Task: estimate the r²SCAN result for Mn2FeRuN4 (P1).
Answer: shortest Fe–N distance 1.89 Å, shortest Mn–N distance 1.91 Å and shortest Ru–N distance 1.91 Å

Task: estimate the r²SCAN result for a self-trapped electron in Ga2Si2O7 (P2_1/c) (remark: no self-trapped carrier was found).
Answer: polaron self-trapping energy 0.00 eV

Q: What does r²SCAN give for WPt2 (Cmcm)?
A: The number of electrons in occupied 5d states per W atom is 4.9, the band center ε_5d − EF of occupied W states is -3.38 eV, the number of electrons in occupied 5d states per Pt atom is 8.8 and the band center ε_5d − EF of occupied Pt states is -4.26 eV.

Q: What does r²SCAN give for Y2Cu3Zn4 (Fmmm)?
A: The Y-4d N(EF) per eV per Y atom is 0.72, the Cu-3d N(EF) per eV per Cu atom is 0.10 and the Zn-3d N(EF) per eV per Zn atom is 0.007.

Q: What does r²SCAN give for Li2WO4·H2O (P2_1)?
A: The K0 is 23 GPa.

Q: What does HSE give for LaAlO3 (Cmcm)?
A: The theoretical Eg (direct) is 6.08 eV and the theoretical Eg (with SOC) is 6.08 eV.
Experimentally, LaAlO3 (R-3c) has a band gap of 5.6 eV (single crystal, optical measurement). Experimentally, LaAlO3 (perovskite) has a band gap of 5.6 eV (d-state bandgap).

Q: What does r²SCAN give for ZrCo4Ga3 (R-3m)?
A: The ΔHf is -0.27 eV atom⁻¹.

Q: What does GGA-PBEsol give for TiWIrAl3 (Amm2) (remark: without LO-TO splitting)?
A: The highest Γ-point phonon frequency is 381 cm^-1.

Q: What does HSE give for a neutral vacant C site in HfZr4C4 (I4/m) (36-atom simulation cell)?
A: The density of states within about 0.4 eV of the Fermi energy is 0.262 states/eV per atom.

Q: What does r²SCAN give for HfTiInN (P-3m1)?
A: The ΔHf is -1.16 eV atom⁻¹.

Q: What does r²SCAN give for a V3Rh contact on Si (001)?
A: The interfacial energy is 0.49 J m⁻².

Q: What does HSE give for Na6VF8 (Fm-3m)?
A: The theoretical VBM–CBM gap is 3.13 eV.